DFT results

Q: What does r2SCAN give for YRuRhB2 [I-4m2]?
A: The average volume per atom is 14.2 A^3/atom.

Task: estimate the AFQMC result for zinc blende CuCl (using the r²SCAN-relaxed structure) (remark: in a supercell of 8 atoms, carried to the infinite crystal by the RPA).
Answer: average volume per atom 19.7 A^3/atom
Experiment gives it a volume of 19.90 Å³/atom (diffraction).

Q: What does r2SCAN give for ordered CsMg0.5Zn0.5As0.75P0.25 [Fmm2]?
A: The average volume per atom is 29.4 A^3/atom.

Q: What does LDA give for ordered SrS0.25Se0.75 [P4/mmm]?
A: The average volume per atom is 28.1 A^3/atom.

Task: estimate the PBEsol result for NiAs-type BaO [P63/mmc].
Answer: average volume per atom 19.9 A^3/atom

Q: What does PBEsol give for B5N3P2 [Cm]?
A: The average volume per atom is 9.9 A^3/atom.

Q: What does r2SCAN give for Mn2FeSi [F-43m]?
A: The average volume per atom is 11.3 A^3/atom.

Task: estimate the r2SCAN result for In2ZnSiTe4 [I-42m].
Answer: average volume per atom 30.5 A^3/atom